When the SiGe(110)–lanthanum interface is calculated with r2SCAN with HSE06 band edges, the barrier height Φ_Bn is 0.754 eV and the barrier height Φ_Bp is 0.280 eV.
When La2Au4Zn3Al (P-4m2) is calculated with DFT (r2SCAN), the interband part of Im ε(ω) at a photon energy of 3 eV is 5.7 and the interband part of Im ε(ω) at a photon energy of 5 eV is 8.0.
We ran hybrid DFT (HSE06) on RbRuCl6 (#66) and found that its theoretical band gap E_g is 1.81 eV.
We ran evGW0 on rhombohedral Sb2Te3 (r2SCAN+rVV10 optimized structure) and found that its theoretical band gap E_g is 0.46 eV. As measured, it has a band gap of 0.2 eV (layered quintuple-layer structure, scanning tunneling spectroscopy).